| compound | symmetry | case | method | remark | result | observed |
|---|---|---|---|---|---|---|
| orthorhombic KNaSe | Pnma, No. 62 | - | DFT-HSE06 | - | theoretical direct band gap 3.03 eV | - |
| rhombohedral KBe<sub>2</sub>BO<sub>3</sub>H<sub>2</sub> | R32, No. 155 | - | SevenNet-l3i5 (machine-learned potential) | - | volume per atom 12.3 Å3/atom | - |
| W3Ni | Pm-3m | - | DFT-r2SCAN | - | ρ(300 K) 15.1 μΩ cm | - |
| tetragonal BaMg<sub>2</sub>Cd<sub>2</sub> | P4/nmm, No. 129 | - | DFT-r2SCAN | - | volume per atom 29.6 Å3/atom | - |
| orthorhombic CsBi<sub>2</sub>CuS<sub>4</sub> | Cmc2<sub>1</sub>, No. 36 | - | r2SCAN, of the electrons alone, at long wavelengths | - | birefringence 0.332; refractive index (RI) 3.278 | - |
| 2H-metallic silver | - | +2% uniaxial strain along [1-100] | EAM (force field) | - | volume per atom 17.2 Å3/atom | unstrained Ag (P63/mmc): volume 17.81 Å³/atom (diffraction) |
| Hf2Ga7 | P4/mmm | - | DFT-PBE | - | volume per atom 17.7 Å3/atom | - |
| iron pyrite (ferrous disulfide) | - | - | GLLB-SC | - | theoretical minimum direct energy gap 1.545 eV | - |
| cubic Tl<sub>3</sub>NbS<sub>4</sub> | I-43m, No. 217 | - | r2SCANh | - | total magnetic moment per atom 0.00 μB per atom | - |
| monoclinic Hf<sub>2</sub>Cl<sub>7</sub> | C2, No. 5 | - | DFT-r2SCAN | - | optical dielectric constant 3.76 | - |
| SnSi2Ge3 | Pmn21 | (100) surface, 8.1 Å film, hydrogen-capped | DFT-PBEsol | - | excess energy per unit surface area vs. the bulk and free H<sub>2</sub> molecules 0.265 J m⁻² | - |
| alpha-scandium | - | -1.5% uniaxial strain along [0001] | DFT-r2SCAN | - | volume per atom 24.6 Å3/atom | unstrained Sc (P63/mmc): volume 24.81 Å³/atom (diffraction) |
| 4H-plumbous iodide | - | - | rev-vdW-DF2 | - | calculated density 6.00 g/cm^3; energy relative to competing phases -634 meV per atom | PbI2 (hexagonal, layered, P-3m1): density 6.2 g/cm³ |
| rhombohedral Pb<sub>3</sub>CdTe<sub>4</sub> | R-3m, No. 166 | - | DFT-PBEsol | doubtful | total (electronic + ionic) dielectric constant 121.6 | - |
| orthorhombic Li<sub>2</sub>Sb | Cmcm, No. 63 | - | r2SCAN+rVV10 | - | calculated density 3.82 g/cm^3; energy relative to competing phases 42 meV per atom; cohesion energy 2.63 eV per atom; density of states at the Fermi energy 0.17 per eV per atom | Li2Sb (Mg2Ga type, P-62c): density 3.79 g/cm³ (directly measured density) |
| hafnium zirconate | I-4m2, No. 119 | - | DFT-r2SCAN | - | volume per atom 14.2 Å3/atom | - |
| rocksalt strontium monotelluride | - | - | DFT-PBEsol | doubtful; without LO-TO splitting | highest optical phonon frequency at Γ 120 1/cm | - |
| trigonal Be<sub>2</sub>PtSe<sub>3</sub> | P-3m1, No. 164 | - | DFT-r2SCAN | the magnetic order is undecided | maximum on-site magnetic moment 0.36 μB; saturation magnetisation μ_0M_s 0.04 T; spin polarization ratio at the Fermi energy (absolute value) 74 %; E(lowest non-FM order) − E(FM) 0.0 meV per magnetic atom | - |
| hexagonal KZnSb | P6<sub>3</sub>/mmc, No. 194 | - | DFT-PBE | - | theoretical direct band gap 0.43 eV | - |
| hexagonal perchlorate of potash | P6<sub>2</sub>22, No. 180 | no spin | DFT-r2SCAN | - | volume per atom 19.8 Å3/atom | KClO4 (Pnma): volume 14.80 Å³/atom (120 K, diffraction) |
| HgSi2O5 | Cmm2 | - | r2SCANh | - | theoretical band gap 3.97 eV | - |
| orthorhombic ZrGa<sub>2</sub> | Imma, No. 74 | - | DFT-r2SCAN | - | calculated density 7.33 g/cm^3; energy relative to competing phases -20 meV per atom; cohesion energy 4.43 eV per atom; density of states at the Fermi energy 0.15 per eV per atom | - |
| Ti2Cl3Br3 | - | Sn substituting for Ti in a sheet, 1 in 8 | DFT-PBE | doubtful | electron work function 5.26 eV | - |
| YZnPb | P63mc | - | DFT-r2SCAN | - | theoretical band gap 0.00 eV | - |